First-principles data

At the r2SCAN level, Sr2ScAlO5 (strontium scandium aluminum oxide) in Cmc21 shows a mean Bader charge (Sr) of 1.59 e, a mean Bader charge (Sc) of 2.03 e, a mean Bader charge (Al) of 2.54 e and a mean Bader charge (O) of -1.55 e.
According to r2SCAN+rVV10 with HSE06 band edges, a sulfur-site vacancy in GeSeS in P21/c has an emission width at 300 K (hole capture at charge -1) of 0.38 eV.
At the LDA level, cinnabar cadmium telluride (remark: without LO-TO splitting) shows a highest zone-center phonon frequency of 177 cm⁻¹. In the lab, CdTe (F-43m) shows a highest zone-centre phonon of 141 cm⁻¹ (Raman scattering).
At the HSE06+D3(BJ) level, TiPtS3Se in P3m1 ((0001) biaxial strain, ε_∥ = +1.6%, ε_⊥ = 0) shows a calculated smallest direct gap of 0.699 eV.
At the r2SCAN level, Y3ZnIn3Ge2 (yttrium zinc indium germanide) in P-62m shows an electrons per atom (filled shells, In 5p) of 2.3, a band centre from the Fermi level (filled shells, In 5p) of -3.55 eV, an electrons per atom (filled shells, Ge 4s) of 1.3, a band centre from the Fermi level (filled shells, Ge 4s) of -8.89 eV, an electrons per atom (filled shells, Ge 4p) of 3.0 and a band centre from the Fermi level (filled shells, Ge 4p) of -2.93 eV.
According to RPA@r2SCAN, InGaP2 (indium gallium phosphide) in P3m1 has a formation energy of -0.37 eV per atom.
At the r2SCAN level, the (041) facet of LaO(O2) in Cmcm shows a surface energy of 0.73 J/m².
At the r2SCAN+rVV10 level, aluminium oxybromide in Pca21 shows a mean electron effective mass of 0.42 electron masses.